Computed values

[GFN1-xTB (tight binding)] Nb2 Se3 (P21/m, no. 11): calculated band-gap energy = 0.00 eV; vs experimental value: band gap = 0 eV (a metal, no gap)
[DFT-HSE06] La5 Li5 N12 Si4 (P-4b2, no. 117), Al substitutional on Si (Al_Si): (0/−1) thermodynamic transition level above the valence band edge = 0.66 eV, (0/−1) thermodynamic transition level below the conduction band edge = 2.88 eV
[DFT-r2SCAN] As1 Cu1 Pd3 (P21/m, no. 11): mean Pd Bader volume = 15.7 Å^3, mean Cu Bader volume = 11.3 Å^3, mean As Bader volume = 14.7 Å^3
[DFT-r2SCAN] Au1 Ca3 Ga3 Sn2 (P-62m, no. 189): principal EFG component V_zz at the Ca site = -0.97 ×10²¹ V/m², EFG asymmetry parameter η at the Ca site = 0.18, absolute value of the nuclear quadrupole coupling constant of calcium = 0.958 MHz, frequency of the uppermost Ca NQR line = 0.205 MHz, principal EFG component V_zz at the Ga site = -3.82 ×10²¹ V/m², EFG asymmetry parameter η at the Ga site = 0.18
[r2SCAN+rVV10] C2H5K2NO5S2 (P21/c, no. 14): electron effective mass m_e* along the b direction = 2.3 m0, m_e* at 3° from a = 2.5 m0, electron effective mass m_e* at 3° from the (001) normal = 9.4 m0
[DFT-r2SCAN] Dy2 Er1 O6 Rb3 (C2/m, no. 12): E_form = -2.99 eV atom⁻¹
[rVV10] NaVOCl4 (C2): calculated band-gap energy = 1.11 eV
[DFT-r2SCAN] Ca2 In2 La1 Mg2 (R-3m, no. 166): imaginary part of the interband dielectric function at 3 eV = 10, imaginary part of the interband dielectric function at 5 eV = 4.4
[DFT-HSE06] TaNb2Mo8 (C2/m), +2% biaxial strain in the (001) plane: calculated band-gap energy = 0.00 eV
[DFT-r2SCAN] Ag1 Cu1 Ge1 Te4 Zn1 (I-4, no. 82), (001) plane strained biaxially by +2%: lattice parameter a = 6.251 Å, length of lattice vector c = 11.98 Å, ρ = 5.818 g/cm³, mean NN distance = 2.616 Å, shortest Cu–neighbor distance in the first coordination shell = 2.560 Å, largest Cu–ligand distance in the first coordination shell = 2.560 Å
[DFT-r2SCAN] Cd1 Te1, Ga–Ag defect pair (Ga_Cd–Ag_Cd): complex binding energy (isolated defects minus complex) for Ag_Cd′ + Ga_Cd^• -> (Ag_Cd-Ga_Cd)^× = 0.32 eV
[r2SCAN+rVV10] BaGa2O4 (P6322): ρ = 5.14 g/cm³, energy above the convex hull of competing phases = 34 meV atom⁻¹, cohesive energy per atom = 5.28 eV atom⁻¹
[DFT-r2SCAN] Bi1 Pd6 Zr1 (P4/mmm, no. 123): K_0 = 157 GPa
[the Bethe-Salpeter equation (on r2SCAN's bands)] Al14 O33 Sr12 (I-4, no. 82): lowest singlet exciton binding energy from the Bethe–Salpeter equation = 0.627 eV, singlet–triplet energy gap ΔE_ST = 21.4 meV, energy spacing from the lowest singlet exciton (S_1) to the first nondark one = 0.000 meV
[r2SCAN+rVV10] Ca2 O10 Si2 Ti1 Zr1 (P-1, no. 2): ρ = 3.77 g/cm³, energy above the convex hull of competing phases = 12 meV atom⁻¹, cohesive energy per atom = 6.77 eV atom⁻¹
[DFT-r2SCAN] Au6 In1 Mn2 (C2/m, no. 12): ⟨q_Bader⟩(Mn) = 1.04 e, ⟨q_Bader⟩(Au) = -0.49 e, ⟨q_Bader⟩(In) = 0.89 e